Computed values

According to r2SCAN, tetragonal Pd5Co3 (P4/nmm) has a volume per atom of 13.6 Å^3/atom.
According to r2SCAN+U, orthorhombic Fe12CoMg5O24 (Imm2) has a volume per atom of 10.8 Å^3/atom.
According to PBEsol, AgCu2GaTe4 (I-42m) has a volume per atom of 26.8 Å^3/atom.
In experiments on LuSe (Fm-3m), the volume is 21.67 Å³/atom (diffraction). According to r2SCAN, rock-salt LuSe (Fm-3m) has a volume per atom of 22.0 Å^3/atom.
According to r2SCAN, Sr3Zn2 (Immm) has a volume per atom of 36.9 Å^3/atom.
At the PET-OMat-S (machine-learned potential) level, monoclinic Ge7Se6Te (C2/m) (1.5 GPa) shows a volume per atom of 22.8 Å^3/atom.
According to r2SCAN, trigonal TaTi2MgLiC2O3 (P3m1) has a volume per atom of 10.2 Å^3/atom.
According to r2SCAN, hexagonal InNiSc3 (P6_3/mmc) has a volume per atom of 21.2 Å^3/atom.
At the r2SCAN level, CrIr2 (P4/mmm) (no spin) shows a volume per atom of 13.3 Å^3/atom.
According to r2SCAN, rhombohedral Mn3CrHf2 (R-3m) has a volume per atom of 15.5 Å^3/atom.
At the r2SCAN+rVV10 level, orthorhombic C12H8Cl2CoN4 (Fdd2) shows a volume per atom of 11.5 Å^3/atom.
At the r2SCAN level, tetragonal MgNa2GeS4 (I-42m) shows a volume per atom of 20.7 Å^3/atom.
At the PBEsol level, rhombohedral MgCN2 (R-3m) (-1% (11-20) biaxial strain) shows a volume per atom of 10.7 Å^3/atom.
At the r2SCAN+U level, orthorhombic NiP3O9 (Pbcm) shows a volume per atom of 14.2 Å^3/atom.
At the r2SCAN level, hexagonal Al5Sr4 (P6_3/mmc) shows a volume per atom of 28.7 Å^3/atom.
Experiment gives TlSe (I4/mcm) a volume of 28.02 Å³/atom (diffraction). At the PBEsol level, tetragonal TlSe (I4/mcm) shows a volume per atom of 27.5 Å^3/atom.
According to r2SCAN+rVV10, monoclinic C4Br2F6Te (C2/c) has a volume per atom of 17.8 Å^3/atom.
At the r2SCAN+rVV10 level, triclinic C14H17N3O4 (P-1) shows a volume per atom of 8.5 Å^3/atom.
At the PET-MAD-S 1.6 (machine-learned potential) level, trigonal ZrLiNaF6 (P312) shows a volume per atom of 13.2 Å^3/atom.
At the r2SCAN level, orthorhombic ZrScAgS4 (Imma) shows a volume per atom of 22.1 Å^3/atom.
According to r2SCAN, rhombohedral Sn2Pd2MgLi2 (R-3m) has a volume per atom of 17.1 Å^3/atom.
According to r2SCAN+rVV10, triclinic C15H13N3OS2 (P-1) has a volume per atom of 10.5 Å^3/atom.
When Ti2BaO5 (C2/m) at ambient pressure is measured, the volume is 12.68 Å³/atom (diffraction). According to rigid-ion Morse (force field), monoclinic Ti2BaO5 (C2/m) (4 GPa) has a volume per atom of 13.1 Å^3/atom.
At the HISS level, tetragonal PtPd2Mn (P4/mmm) shows a volume per atom of 15.1 Å^3/atom.